| crystal | symmetry | system | functional | volume per atom [Å³/atom] | measured |
|---|---|---|---|---|---|
| ordered Mg0.6Zn0.2Cd0.2 | Imm2 | at 1.5 gigapascals | r²SCAN | 20.2 | - |
| CaMo0.5Mn0.5O3 | Pnma | random alloy | r2SCAN+U | 11.6 | - |
| tantalum diboride | I41/amd | - | MACE-MPA-0 (machine-learned potential) | 9.1 | TaB2 (P6/mmm): volume 8.90 Å³/atom (diffraction) |
| orthorhombic Ag3Sn | - | -0.75% strain applied along the [010] axis | HISS | 18.9 | unstrained Ag3Sn (Pmmn): volume 18.49 Å³/atom (diffraction) |
| V3Mo4 | I4/mmm | - | PET-MAD-S 1.6 (machine-learned potential) | 14.6 | - |
| Ge2Te | P63/mmc | - | r2SCAN+rVV10 | 22.8 | - |
| molybdenum mononitride | P63/mmc | -0.75% strain applied along the [0001] axis | AM05 | 9.7 | unstrained MoN (P63mc): volume 10.01 Å³/atom (diffraction) |
| In3O5 | P1 | - | r²SCAN | 13.3 | - |
| Au3In2 | Fddd | - | SevenNet-l3i5 (machine-learned potential) | 22.1 | - |
| HgInPSe | R3m | - | r2SCAN+rVV10 | 27.0 | - |
| BaCaSi | Pnma | - | LAK | 33.3 | - |
| cesium hexafluorogermanate | Fm-3m | - | GGA-PBEsol | 19.8 | volume 20.18 Å³/atom (diffraction) |
| BaIr | R-3m | at 2 gigapascals | HSE | 33.4 | - |
| WC-type vanadium carbide | - | - | OFR2 | 9.2 | VC (Fm-3m): volume 9.14 Å³/atom (diffraction) |
| ordered Cs0.5Rb0.5InBr2 | C2 | C2 atomic arrangement with 100% mixed pairs | r²SCAN | 40.6 | - |
| BaSi4O9 | P-6c2 | - | SevenNet-0 (machine-learned potential) | 12.7 | - |
| ordered Cs0.5K1.5Te | Pmc21 | - | r2SCAN+rVV10 | 42.5 | - |
| ordered Y4FeIn0.5Ga2.5 | I4/mmm | - | GGA-PBEsol | 21.6 | - |
| tantalum phosphide | I41md | -1.6% strain applied along the [110] axis | PET-MAD-S 1.6+D3(BJ) (machine-learned potential) | 15.3 | - |
| Tl4RaSe7 | Cmm2 | spin-paired calculation | r2SCAN+rVV10 | 30.5 | - |
| TiAl3-type TaPd3 | - | at 10 gigapascals | GGA-PBEsol | 14.4 | TaPd3 (I4/mmm) at ambient pressure: volume 15.01 Å³/atom (diffraction) |
| K2NpCl7 | C2/c | - | r2SCAN+U | 31.9 | - |
| Fr2TlGaCl6 | Fm-3m | - | GGA-PBEsol | 30.8 | - |
| Al5NAs4 | Imm2 | - | GFN1-xTB (tight binding) | 19.2 | - |